Computed values

PbHCl [P4/nmm, No. 129] (same cell size and shape as PbFCl) was studied in DFT-LDA, where its harmonic average of the effective mass of holes over crystal directions equals 0.434 mₑ.
Within HSE06 hybrid DFT, SrSc2F8 [C2/m] is found to have a net magnetization of 0.00 μB per atom.
Ag<sub>3</sub>Cu<sub>2</sub>Fe<sub>2</sub>Y<sub>12</sub> [Immm, No. 71] was studied in r2SCAN meta-GGA, where its ρ equals 5.57 g cm⁻³, its atomization energy per atom equals 4.04 eV/atom and its D(E<sub>F</sub>) equals 0.714 per eV per atom.
Sn<sub>7</sub>In [P-43m, No. 215] was studied in PBEsol, quasi-harmonic to first order, where its average linear thermal expansion coefficient at 300 K (PBEsol) equals 5.3 ×10⁻⁶ K⁻¹, its average linear thermal expansion coefficient from 300 to 1000 K calculated with PBEsol equals 5.7 ×10⁻⁶ K⁻¹, its thermodynamic Gruneisen parameter γ<sub>th</sub> from PBEsol at T = 300 K equals 0.54 and its isochoric thermal pressure coefficient at 300 K calculated with the PBEsol functional equals 0.62 MPa/K.
Within PET-OMAD-S (machine-learned potential), RhAl<sub>5</sub>Sc<sub>2</sub> [I4/mmm, No. 139] is found to have a bulk modulus B of 103 GPa.
NiSi<sub>3</sub>P<sub>4</sub> [I-42m, No. 121] ((001) biaxial strain, ε = -1.5%) was studied in PET-OMat-S+D3(BJ) (machine-learned potential), where its cell volume per atom equals 16.8 Å3/atom. In the lab, unstrained NiSi3P4 (I-42m) shows a volume of 17.22 Å³/atom (diffraction).
Within GGA-PBE, O3-ScNaO<sub>2</sub> ((0001) biaxial strain, ε = +1%) is found to have a calculated smallest valence-to-conduction band gap at the same k-point of 4.726 eV.
Within MACE-MPA-0+D3(BJ) (machine-learned potential), B2PSb [R3m] (+3% biaxial strain in the (0001) plane) is found to have a lowest q = 0 optical phonon frequency ν<sub>opt</sub> (minus sign if imaginary) of 127.7 1/cm.
AlGe10Si [P1] (far pair) was studied in PET-MAD-S 1.6 (machine-learned potential), where its energy change ΔE on forming the pair from isolated defects equals 0.250 eV.
Within r2SCAN meta-GGA, Cu<sub>10</sub>Ca<sub>2</sub>H [Amm2, No. 38] is found to have an enthalpy of formation of -0.10 eV/atom.
GeSi<sub>9</sub> [R3m, No. 160] was studied in SCAN, where its electron effective mass equals 0.27 mₑ.
Within GGA-PBEsol, PbAl [P4/mmm, No. 123] is found to have a highest Γ-point phonon frequency of the simulation cell of 178.3 1/cm.
Lu<sub>2</sub>RbF<sub>7</sub> [C2/m, No. 12] was studied in HSE06 hybrid DFT, where its calculated band gap equals 8.78 eV.
Within PBEsol+DMFT at 600 K, paramagnetic, Li2FeO3 [Cc] (double counting: following, kelvin: 600) is found to have a largest screened local moment along one axis from paramagnetic DMFT of 3.8 Bohr magnetons and a maximum DMFT instantaneous local moment √⟨m_z²⟩ of 3.95 Bohr magnetons.
Within GGA-PBEsol, BaSrPt [R3m] is found to have a bulk resistivity at room temperature of 29.9 μΩ-cm.
An isolated sheet of ε-GaTe [P-6m2, No. 187] (2 ML) was studied in DFT-LDA, where its cleavage energy equals 0.19 J/m^2.